{"compound": "Tl2MoSiF6", "space_group": "Fm-3m", "method": "HSE", "max. atomic moment [μB]": 3.92, "magnetisation μ0M [T]": 0.00}
{"compound": "rhombohedral Cd2Hg3Te5", "space_group": "R3m", "method": "GGA-PBEsol", "a [Å]": 4.607, "unit-cell edge length c [Å]": 56.24}
{"compound": "Ni5Be4B", "space_group": "P4/mmm", "method": "r²SCAN", "calculated density [g/cc]": 6.65, "energy relative to the most stable decomposition products [meV/atom]": 50, "crystal binding energy relative to isolated atoms [eV per atom]": 4.83, "N(EF) [per eV per atom]": 0.37}
{"compound": "L12 ScPd3", "space_group": "Pm-3m", "method": "GGA-PBE", "cell volume per atom [Å³ per atom]": 16, "lab value": "volume = 15.50 Å³/atom (diffraction)"}
{"compound": "cubic palladium", "space_group": "Fm-3m", "system": "P = 8 GPa", "method": "PBEsol+SOC", "DOS near EF (about ±0.2 eV) [states/eV per atom]": 1.976, "average band velocity magnitude at EF [10⁵ m/s]": 3.054}
{"compound": "monoclinic Hf2ZrS2Se4", "space_group": "Cm", "system": "2D sheet, 1-layer-thick film", "method": "PBE+D3(BJ)", "energy of cleavage [J/m²]": 0.4}
{"compound": "TiCd", "space_group": "P4/nmm", "system": "+1% biaxial strain in the (001) plane", "method": "GGA-PBEsol", "a [Å]": 2.892, "unit-cell edge length c [Å]": 8.778, "calculated density [g/cc]": 7.249, "avg. NN distance rNN [Å]": 2.853, "shortest Cd–X distance (X in the first shell) [Å]": 2.892, "first-shell Cd bond distance (max.) [Å]": 3.099, "lab value": "unstrained TiCd (P4/nmm): a = 2.904, c = 8.954 Å (X-ray powder photographs)"}
{"compound": "cubic NaAg2CoF6", "space_group": "Fm-3m", "method": "r2SCAN+U", "high-frequency dielectric constant": 2.81, "lowest zone-center optical phonon frequency [cm^-1]": -129, "top of the phonon spectrum at Γ with the LO–TO correction applied [cm^-1]": 655}
{"compound": "B11 TiAg", "space_group": "P4/nmm", "system": "under biaxial strain of +3% in the (001) plane", "method": "GGA-PBEsol", "remark": "doubtful", "electron-phonon resistivity at 300 K [μΩ·cm]": 11}
{"compound": "vacancy-ordered double perovskite cesium hexachloroplumbate(IV)", "method": "GLLB-SC", "calculated lowest direct bandgap [eV]": 3.090}
{"compound": "ZnO", "space_group": "F-43m", "system": "+0.75% biaxial strain in the (001) plane", "method": "GGA-PBEsol", "lowest zone-centre optic mode frequency (negative when imaginary) [cm^-1]": 376.5, "Tr(κL)/3 at 300 K [W m⁻¹ K⁻¹]": 52.88, "lattice contribution to the thermal conductivity normal to the c axis at 300 K [W m⁻¹ K⁻¹]": 52.20, "c-axis component of the lattice thermal conductivity tensor at 300 K [W m⁻¹ K⁻¹]": 54.23, "directionally averaged lattice thermal conductivity at 300 K without isotope scattering [W m⁻¹ K⁻¹]": 59.13, "lab value": "unstrained ZnO (P63mc): thermal conductivity = 54 W/(m K) (300 K, handbook value), thermal conductivity = 54 W/(m K) (single crystal, along c, 300 K); unstrained ZnO (wurtzite, P63mc): thermal conductivity = 60 W/(m K) (in the basal plane)"}
{"compound": "MnP-type nickel germanide", "system": "(010) slab, film 7.0 angstroms in thickness", "method": "GGA-PBE", "avg. NN distance rNN [Å]": 2.348, "slab thickness between the outermost nuclei [Å]": 5.234, "separation of the closest pair of atoms [Å]": 2.334}